monoclinic ordered SnTe0.25Se0.75 (space group Pm); r2SCAN+rVV10; electron mass (at 6° from a): 0.21 m_e; electron mass (along b): 0.24 m_e; electron mass (at 6° from the normal to the ab plane): 0.39 m_e
triclinic Ti3MoN5 (space group P-1); r2SCAN; volume: 10.2 Å³ per atom
PuReB2 (space group Pnma); r2SCAN; computed band gap with spin-orbit coupling: 0.00 eV
tetragonal LiCaMnH8 (space group I-4); r2SCAN; mean Bader charge (Li): 0.91 e; mean Bader charge (Ca): 1.53 e; mean Bader charge (Mn): 0.70 e; mean Bader charge (H): -0.39 e
rutile GeO2 (space group P42/mnm); r2SCAN; bulk modulus: 252 GPa [measured: bulk modulus = 258 GPa (argutite, isothermal)]
tetragonal CdGeAs2 (space group P-4m2); r2SCAN; elastic constant C33: 97.22 GPa; elastic constant C44: 35.60 GPa; Poisson's ratio (Hill average): 0.312; longitudinal speed of sound in a polycrystal: 4.171 km/s; transverse speed of sound in a polycrystal: 2.181 km/s; elastic Debye temperature: 247.0 K [measured: CdGeAs2 (I-42d): Poisson's ratio = 0.32, longitudinal speed of sound = 3.78 km/s, Debye temperature = 241 K (calorimetric, specific heat)]
BiCoSe2 (space group R-3m); r2SCAN; states at Fermi level with spin-orbit coupling: 0.26 per eV per atom
monoclinic BeCu2GeSeS3 (space group Cm); HSE06; mean electron mass: 0.35 electron masses
hexagonal LaF3 (space group P63cm), hole carriers; r2SCAN with spin–orbit coupling; Seebeck coefficient at 900 K (doping 1e+18 per cm³): 824 μV/K; Seebeck coefficient at 900 K (doping 1e+19 per cm³): 626 μV/K; Seebeck coefficient at 900 K (doping 1e+20 per cm³): 429 μV/K; Seebeck coefficient at 900 K (doping 1e+21 per cm³): 236 μV/K
triclinic C12H10Cl2HgN2 (space group P-1); r2SCAN+rVV10; electrons per atom (filled shells, N 2p): 3.6; band centre from the valence band top (filled shells, N 2p): -4.53 eV; electrons per atom (filled shells, H 1s): 0.7; band centre from the valence band top (filled shells, H 1s): -5.72 eV; electrons per atom (filled shells, Hg 5d): 10; band centre from the valence band top (filled shells, Hg 5d): -5.23 eV
monoclinic ReMn3As4 (space group Pm); r2SCAN; largest atomic moment: 3.77 μB; magnetisation: 0.87 T; size of the spin polarisation at Fermi level: 72 %; lead of parallel spins over the best other order: 36 meV per magnetic atom
triclinic C10H8N2O4Zn (space group P-1); r2SCAN with spin–orbit coupling; valence spin splitting: 0.00 meV; valence spin splitting coefficient α: 0.00 eV Å; conduction spin splitting: 0.00 meV; conduction spin splitting coefficient α: 0.00 eV Å
rhombohedral GeSb2Te4 (space group R3m), substitutional tin on the antimony site, Wyckoff position 3a at (0, 0, 0.57), chemical potentials most favourable to the defect; r2SCAN+rVV10 with HSE06 band edges; formation energy with Fermi level in mid gap: -0.29 eV
cubic TaW2 (space group Fd-3m); r2SCAN; energy of formation: 0.07 eV per atom
tetragonal Ca2IrPd3Sn4 (space group P-4m2); r2SCAN; absorption of a small sphere in water (400 to 700 nm): 30 μm²/μm³; absorption of a small sphere in water (700 to 1350 nm): 4.6 μm²/μm³
rhombohedral Y8GeTe3S3 (space group R-3m); r2SCAN+rVV10; field gradient Vzz (S): -0.72 ×10²¹ V/m²; field gradient's asymmetry (S): 0.87; quadrupole coupling size (S): 1.21 MHz; highest NQR line (S): 0.679 MHz